Computed values

DFT (r2SCAN) run on Ba₃Hf₂O₅S₂ [I4/mmm, No. 139] finished: mean Bader atomic volume of barium = 23.1 Å3, mean Bader atomic volume of hafnium = 10.4 Å3, mean Bader atomic volume of oxygen = 14.1 Å3, mean Bader atomic volume of sulfur = 29.4 Å3
DFT (r2SCAN) run on Mn₃Co₄Sb [I4/mmm, No. 139] finished: distance between the nearest manganese and cobalt atoms = 2.49 Å, distance between the nearest cobalt and antimony atoms = 2.56 Å
hybrid DFT (HSE06) run on bixbyite yttria, Mg dopant on an Y site (Mg(Y)), site 24d at 0.28 0 0.25 (remark: further charges may be stable) finished: transition level ε(2+/+) measured from the VBM = 0.65 eV, transition level ε(2+/+) measured down from the CBM = 5.01 eV, transition level ε(+/-) measured from the VBM = 1.18 eV, transition level ε(+/-) measured down from the CBM = 4.47 eV
hybrid DFT (HSE06) run on KNaSrCaI₆ [R3, No. 146] finished: calculated direct band gap = 4.956 eV
r²SCAN+SOC run on InSbS₃ [Pnma, No. 62] finished: Seebeck coefficient S of the undoped material at 900 K = -589 μV K⁻¹
DFT-PBEsol run on BiNbO₄ (bismuth niobate) [C2/c, No. 15] (remark: without LO-TO splitting) finished: highest Γ-point phonon frequency = 737 cm^-1; vs lab value: BiNbO4 (Pnna): highest zone-centre phonon 894 cm⁻¹ (powder, Raman scattering at room temperature)
r²SCAN+SOC run on CuCo₄GaS₈ [F4̄3m, No. 216] (remark: The undoped crystal's own electrons and holes change the coefficient by 10 μV/K or more up to 10¹⁸ per cm³ at 600 K and up to 10²⁰ at 900 K, and the second set's often at heavier doping and lower temperature too. Those values, of which some even have their sign reversed, hang on the gap, and on giving electrons and holes the same relaxation time. r2SCAN usually makes a gap too narrow. HSE06 gives these bands a gap of 1.56 eV) finished: Seebeck coefficient S of the undoped material at 600 K = -538 μV K⁻¹, Seebeck coefficient S of the undoped material at 900 K = -392 μV K⁻¹
DFT (r2SCAN) run on Nb₂Ir₂SnGe [Pm, No. 6] finished: calculated band gap = 0.8 eV
r²SCAN+rVV10 with HSE06 band edges run on 1T-platinum(IV) sulfide [P3̄m1, No. 164], N dopant on a S site (N(S)) finished: emission FWHM at 300 K for hole capture in charge state -1 = 0.29 eV
hybrid DFT (HSE06) run on Ba₂ScAlO₅ [Cm, No. 8] finished: calculated minimum direct band gap = 3.31 eV, calculated band gap in the presence of spin-orbit coupling = 3.32 eV
r²SCAN+U run on Tl₂Ni(SeO₄)₂·6H₂O [P2₁/c, No. 14] finished: effective mass of electrons at an angle of 11° to the crystallographic a axis = 0.88 m₀, electron effective mass at 11° from the normal to the ab plane = 0.92 m₀, electron effective mass along b = 1.9 m₀
r²SCAN+U and HSE06 run on Bi₂MnInO₆ [P1, No. 1] finished: frequency of the strongest IR mode = 306 cm^-1, band strength A of the most intense IR absorption = 1208 km/mol, sum of IR intensities = 9473 km/mol, highest polar LO phonon frequency = 662 cm^-1
hybrid DFT (HSE06) run on Zn₃Ag [Cmmm, No. 65] finished: heat of formation = 0.0 eV atom⁻¹; vs lab value: Zn3Ag (P63/mmc): formation enthalpy -21.8 kJ/mol (298 K)
WC run on Y2SnTe4 [P-1], P-1 order (remark: doubtful: it includes the strain energy of another functional's geometry) finished: heat of formation = -1.1 eV atom⁻¹
r²SCAN with HSE06 band edges run on Cu₃PSe₃S [Cm, No. 8], S monovacancy (V(S)), in the growth that favours it most (remark: further charges may be stable) finished: defect formation energy of the 0 charge state for E_F at the valence band edge = 1.22 eV
hybrid DFT (HSE06) run on Rh2O3(II)-type indium(III) oxide finished: calculated minimum direct band gap = 2.48 eV, calculated band gap in the presence of spin-orbit coupling = 2.48 eV; vs lab value: In2O3 (cubic, Ia-3): band gap 2.8 eV (direct), band gap 2.6 eV (indirect, forbidden)